## B1 LaSb
RPBE results
V/N: 36.1 Å³/atom
experiment: volume = 33.93 Å³/atom (diffraction)

## ZnAgGaTe3 (#8)
DD-RSH-CAM results
calculated energy gap: 1.07 eV

## BaZr2Se4 (#63)
r2SCAN+rVV10 results
optical absorption per unit volume of a small spherical particle in water between 400 and 700 nm: 11 μm²/μm³
optical absorption per unit volume of a small spherical particle in water between 700 and 1350 nm: 8.1 μm²/μm³

## α-PbO2-type GeO2 (#60)
DFT (PBEsol) results
magnetic moment per atom: 0.00 Bohr magnetons per atom